compound, symmetry, case, method, remark, result, experimental value
KLiSe, P4/nmm, at 4.5 GPa, PET-OMat-S+D3(BJ) (machine-learned potential), -, "isotropic average of the lattice thermal conductivity tensor at room temperature 8.178 W/(m K); κL (⊥ c, 300 K) 9.882 W/(m K); phonon thermal conductivity along the c-axis at room temperature 4.770 W/(m K); mean κ_lat of the monoisotopic crystal at room temperature 8.967 W/(m K)", -
AlNbO₄, I4̄m2, -, GGA-PBEsol, doubtful: two programs disagree under PBEsol, "isotropic average of the lattice thermal conductivity tensor at room temperature 14.81 W/(m K); κL (⊥ c, 300 K) 17.51 W/(m K); phonon thermal conductivity along the c-axis at room temperature 9.408 W/(m K); mean κ_lat of the monoisotopic crystal at room temperature 14.82 W/(m K)", "AlNbO4 (C2/m): thermal conductivity 2 W/(m K) (polycrystal, 90.6% dense, 298 K, laser flash with DSC heat capacity)"
CaMg₂Bi₂, P3̄m1, +1.5% biaxial strain in the (0001) plane, PET-OMAD-S (machine-learned potential), -, "isotropic average of the lattice thermal conductivity tensor at room temperature 3.263 W/(m K); κL (⊥ c, 300 K) 3.308 W/(m K); phonon thermal conductivity along the c-axis at room temperature 3.173 W/(m K); mean κ_lat of the monoisotopic crystal at room temperature 3.277 W/(m K)", "unstrained CaMg2Bi2 (P-3m1): thermal conductivity 2.9 W/(m K) (polycrystal, 302 K, less the electrons' part)"
ordered GaAs₀.₄Sb₀.₆, R3m, -, PET-OMAD-S (machine-learned potential), -, "isotropic average of the lattice thermal conductivity tensor at room temperature 15.07 W/(m K); κL (⊥ c, 300 K) 16.27 W/(m K); phonon thermal conductivity along the c-axis at room temperature 12.67 W/(m K); mean κ_lat of the monoisotopic crystal at room temperature 15.31 W/(m K)", -
BeZnTe₂, P3m1, -0.75% biaxial strain in the (0001) plane, PET-OMat-S (machine-learned potential), -, "isotropic average of the lattice thermal conductivity tensor at room temperature 18.30 W/(m K); κL (⊥ c, 300 K) 19.52 W/(m K); phonon thermal conductivity along the c-axis at room temperature 15.85 W/(m K); mean κ_lat of the monoisotopic crystal at room temperature 19.77 W/(m K)", -
RbCuO2, Cmcm, -, r²SCAN, doubtful, isotropic average of the lattice thermal conductivity tensor at room temperature 5.575 W/(m K); mean κ_lat of the monoisotopic crystal at room temperature 5.635 W/(m K), -
CuAu-I ordered In₀.₅Ga₀.₅As, P4̄m2, +1% uniaxial strain along [001], r²SCAN, -, "isotropic average of the lattice thermal conductivity tensor at room temperature 21.35 W/(m K); κL (⊥ c, 300 K) 21.89 W/(m K); phonon thermal conductivity along the c-axis at room temperature 20.28 W/(m K); mean κ_lat of the monoisotopic crystal at room temperature 21.47 W/(m K)", "unstrained In0.5Ga0.5As (alloy, F-43m): thermal conductivity 0.05 W/(cm K) (polycrystal, lattice part, minimum of the alloy series)"
ordered LiMg₀.₅Zn₀.₅As, P4̄m2, -, r²SCAN, -, "isotropic average of the lattice thermal conductivity tensor at room temperature 5.379 W/(m K); κL (⊥ c, 300 K) 5.816 W/(m K); phonon thermal conductivity along the c-axis at room temperature 4.503 W/(m K); mean κ_lat of the monoisotopic crystal at room temperature 5.575 W/(m K)", -